KSmS$_2$ (R$\bar{3}$m, no. 166) | r2SCAN+rVV10 | atomic volume: 26.6 Å³ per atom [experimental value: volume = 26.78 Å³/atom (293 K, diffraction)]
Ti$_4$Mn$_3$Ga (Pmmm, no. 47) | DFT-r2SCAN | atomic volume: 14.4 Å³ per atom
YAg2Al (Fm-3m) | DFT-HSE06 | atomic volume: 19.9 Å³ per atom
Tl$_2$Ca$_3$I$_8$ (R$\bar{3}$m, no. 166) | r2SCAN+rVV10 | atomic volume: 44.0 Å³ per atom
Nb$_{12}$PdAl$_3$ (Pmmm, no. 47) | DFT-r2SCAN | atomic volume: 17.4 Å³ per atom
ordered Cd$_{0.5}$Zn$_{0.5}$Te (Pna2$_1$, no. 33), [001] axis strained uniaxially by -2.4% | bond-order (force field) | atomic volume: 30.2 Å³ per atom
Ba$_4$AgAsI$_2$ (P2/m, no. 10) | r2SCAN+rVV10 | atomic volume: 41.3 Å³ per atom
Ru$_4$Al$_3$Ge (Im$\bar{3}$m, no. 229) | DFT-PBEsol | atomic volume: 13.2 Å³ per atom
SrCaN2H (P-1) | DFT-HSE06 | atomic volume: 16.2 Å³ per atom
TiFeIrSn (F-43m) | DFT-r2SCAN | atomic volume: 15.2 Å³ per atom
Mn6SiB2 (Immm) | DFT-r2SCAN | atomic volume: 10.5 Å³ per atom
NiSeO4 (Cmcm) | PBEsol+U (remark: not the ground state) | atomic volume: 11.5 Å³ per atom [experimental value: volume = 11.58 Å³/atom (diffraction)]
TiCuSi (P4/nmm, no. 129) | DFT-r2SCAN | atomic volume: 13.7 Å³ per atom
V$_2$Ga (I4/mmm, no. 139) | DFT-PBEsol | atomic volume: 13.5 Å³ per atom
FeBi$_3$O$_7$ (C222$_1$, no. 20) | AM05 (remark: not the ground state) | atomic volume: 13.8 Å³ per atom
HfZrNi2Pd2In2 (P-4m2) | DFT-r2SCAN | atomic volume: 16.6 Å³ per atom
Mn$_2$B$_2$Si (Cmmm, no. 65), ε$_{biax}$ = -1.6% in the (001) plane | DFT-r2SCAN | atomic volume: 8.2 Å³ per atom
TaW$_4$Mo (P$\bar{3}$m1, no. 164) | DFT-HSE06 | atomic volume: 16.0 Å³ per atom
WNi$_2$Pt$_2$ (C2/m, no. 12) | DFT-r2SCAN | atomic volume: 13.4 Å³ per atom
perovskite MnVO$_3$ | r2SCAN+U | atomic volume: 10.0 Å³ per atom
In2PbI6 (R3) | PET-OMat-S (machine-learned potential) | atomic volume: 45.4 Å³ per atom
Mn$_3$Fe$_2$Pt (P3m1, no. 156) | DFT-HSE06 (remark: not the ground state) | atomic volume: 15.3 Å³ per atom
La2SiBr2 (R-3m) | HSE06+D3 | atomic volume: 33.8 Å³ per atom
BaCuTeF (P4/nmm, no. 129) | DFT (LDA) | atomic volume: 21.4 Å³ per atom